Phosphorus (P)
Ionization energy: 1012 kJ/mol

Sulfur (S)
Ionization energy: 1000 kJ/mol